Computed values

| Crystal | Space group | System | Method | Remark | Result | lab value |
|---|---|---|---|---|---|---|
| Co<sub>17</sub>La<sub>2</sub> | #166 | transition: Curie | PBE force theorem, mean field | - | mean-field Curie temperature from the magnetic force theorem 1504 K | - |
| Na6SnO5 | I4mm | - | a calculation of effective masses (r2SCAN on HSE06's structure, without spin-orbit coupling) | - | energy separation between the VBM and the opposite-spin valence band edge 0.00 eV | - |
| PdCu<sub>2</sub>Cl<sub>4</sub> | #12 | without spin polarization | HSEsol | - | volume per atom 23.0 Å³/atom | - |
| MnBe<sub>2</sub>O<sub>3</sub> | #44 | - | r²SCAN | - | maximum local magnetic moment 3.81 Bohr magnetons; μ_0M_s 0.00 T; energetic preference for ferromagnetism over the lowest-lying alternative ordering -246 meV per magnetic atom | - |
| NbRb<sub>2</sub>SbO<sub>6</sub> | #11 | - | r²SCAN | - | calculated density 4.30 g/cc; cohesion energy 4.93 eV atom⁻¹ | - |
| CoSO<sub>4</sub>F | #15 | - | r2SCAN+U | - | maximum local magnetic moment 3.07 Bohr magnetons; μ_0M_s 0.00 T; energetic preference for ferromagnetism over the lowest-lying alternative ordering -60 meV per magnetic atom | - |
| SiB<sub>2</sub>O<sub>5</sub> | #82 | - | DD-r2SCANH | - | calculated band gap E<sub>g</sub> 12.13 eV | - |
| NaFe4Sb12 | Im-3 | - | r²SCAN | - | volume per atom 23.1 Å³/atom | - |
| GaAl3O6 | R3 | temperature: 300 | self-consistent phonons (a learned potential corrected by r2SCAN, on DFT's structure as the potential relaxed it when warm) | - | lowest static phonon frequency in the supercell at 300 K (SCPH, r2SCAN-corrected potential) 125 1/cm; SCPH static frequency of the lowest cell-doubling phonon at 300 K with an r2SCAN-corrected MLIP 162 1/cm; static SCPH frequency of the lowest zone-center optical mode at 300 K using an r2SCAN-corrected MLIP 219 1/cm; SCPH static frequency of the lowest Γ-point optical mode (if polar) at 300 K with an r2SCAN-corrected MLIP 219 1/cm; anharmonicity measure σ at 300 K from SCPH with an r2SCAN-corrected potential 0.18; SCPH atomic volume at 300 K using an r2SCAN-corrected potential 8.87 Å³/atom | - |
| SrF2 | Pnma | - | r²SCAN | - | volume per atom 14.7 Å³/atom | SrF2 (Fm-3m): volume 16.26 Å³/atom (diffraction) |
| wurtzite BeO | P63mc | - | GGA-PBEsol | - | elastic constant C<sub>33</sub> 475.8 GPa; elastic constant C<sub>44</sub> 137.1 GPa; Poisson's ratio (Voigt–Reuss–Hill average) 0.214; longitudinal wave velocity of the polycrystalline aggregate 11.86 km/s; transverse elastic wave velocity in the polycrystal 7.152 km/s; Debye temperature from elastic constants 1237 K | C33 491.6 GPa (wurtzite, single crystal, 298 K, adiabatic), C44 153 GPa (bromellite, 298 K), Poisson's ratio 0.201 (isotropic average of measured elastic constants), longitudinal speed of sound 12.16 km/s (298 K), transverse speed of sound 7.41 km/s (298 K), Debye temperature 1173 K |
| TiNiH | Pmma | - | r²SCAN | - | volume per atom 9.5 Å³/atom | - |
| TiW3Al2C2 | P3m1 | - | GGA-PBEsol | - | room-temperature resistivity 29.1 μΩ·cm | - |
| NbBr<sub>5</sub> (niobium pentabromide) | #2 | - | HSE06+D3 | - | total magnetic moment per atom 0.00 Bohr magnetons per atom | - |
| BiTl<sub>2</sub>KF<sub>6</sub> | #225 | - | r²SCAN | - | calculated density 6.08 g/cc; cohesion energy 3.58 eV atom⁻¹ | - |
| MgLiH<sub>3</sub> | #161 | - | r²SCAN | - | total magnetic moment per atom 0.00 Bohr magnetons per atom | - |
| TaNiSr<sub>4</sub>O<sub>8</sub> | #129 | - | r2SCAN+U | - | calculated density 6.15 g/cc; E<sub>compound</sub> − E<sub>competing</sub> phases 31 meV per atom | - |
| Cd3PI3 | P-3m1 | - | r2SCAN+rVV10 | - | calculated minimum direct band gap 1.49 eV | - |
| LiNbO2 | P63/mmc | - | r²SCAN | - | total magnetic moment per atom 0.00 Bohr magnetons per atom | - |
| PtFeF<sub>6</sub> | #148 | - | r2SCAN+U | the magnetic order is undecided | total magnetic moment per atom 0.50 Bohr magnetons per atom | - |
| InAuTe<sub>2</sub> | #72 | - | r2SCAN+rVV10 | - | calculated density 7.49 g/cc; cohesion energy 3.14 eV atom⁻¹ | - |
| Y<sub>3</sub>CSb | #221 | - | r2SCAN, from the optical spectrum | - | intraband plasma energy ħω_p 4.49 eV | - |
| SnHgCs<sub>2</sub>S<sub>4</sub> | #70 | - | GGA-PBE | - | calculated density 4.00 g/cc; E<sub>compound</sub> − E<sub>competing</sub> phases 17 meV per atom; cohesion energy 2.88 eV atom⁻¹ | - |
| CuAu-ordered AlGaAs<sub>2</sub> | - | ε_[001] = -2.4%, uniaxial | GW (G0W0 from PBE) | - | calculated direct band gap 1.765 eV | - |
| GaP (gallium phosphide) | - | - | GGA-PBEsol | - | volume per atom 20.1 Å³/atom | volume 20.24 Å³/atom (diffraction) |
| TcTaHf | #107 | - | PBEsol with the coupling to phonons | - | electronic heat capacity coefficient γ<sub>el</sub> 5.78 mJ/(mol K²) | - |
| perovskite PdCaH<sub>3</sub> | - | - | r²SCAN | - | ΔE<sub>f</sub> -0.58 eV atom⁻¹ | - |
| IrMg<sub>2</sub> | #62 | - | r²SCAN | - | calculated density 8.20 g/cc; cohesion energy 3.84 eV atom⁻¹; DOS at the Fermi level 0.38 per eV per atom | - |
| TlAlS2 | C2/m | - | HSE | - | ΔE<sub>f</sub> -0.98 eV atom⁻¹ | - |
| AgKBr<sub>2</sub> | #166 | - | r²SCAN | - | total magnetic moment per atom 0.00 Bohr magnetons per atom | - |
| vacancy-ordered double perovskite rubidium hexabromoplatinate | - | - | HSE | - | calculated band gap E<sub>g</sub> 2.21 eV | - |
| AgMnF5 | C2/c | - | r²SCAN | the magnetic order is undecided | maximum local magnetic moment 2.40 Bohr magnetons; μ_0M_s 0.00 T; energetic preference for ferromagnetism over the lowest-lying alternative ordering 0.0 meV per magnetic atom | - |